Cd8SnSi3O16 (C222) by HSE -> calculated band gap 2.72 eV
C₇H₉BrClNO₄ (P1̄, no. 2) by HSE -> calculated band gap 4.96 eV
CdI2-type GeI2 (P-3m1), on the r2SCAN+rVV10 structure by G₀W₀@PBE -> calculated band gap 2.70 eV [measured: band gap = 2.59 eV (optical measurement)]
francium iron fluoride FrFeF₃ (C2/m, no. 12) by HSE -> calculated band gap 3.55 eV
lanthanum indium sulfide LaInS₂ (R3m, no. 160) by HSE -> calculated band gap 1.95 eV
Cs₄TlPb₂BiF₁₂ (P2₁/m, no. 11) by HSE -> calculated band gap 3.34 eV
Pr₄V₅Si₄O₂₂ (P1̄, no. 2) by HSE (remark: 4f levels left out) -> calculated band gap 1.31 eV
ordered RhAsSe₀.₅S₀.₅ (P2₁, no. 4) by DD-r²SCANH -> calculated band gap 1.47 eV
VTiSiC₃ (P3m1, no. 156), +2.4% [112̄0]/[11̄00] shear strain by HSE -> calculated band gap 0.00 eV
CdS0.636Se0.364 (P63mc), random alloy by HSE -> calculated band gap 1.95 eV
ordered Ba₀.₅Ca₀.₅Te (R3m, no. 160) by DD-RSH-CAM -> calculated band gap 2.70 eV
Sr5NbN5 (Pbcm) by HSE -> calculated band gap 2.08 eV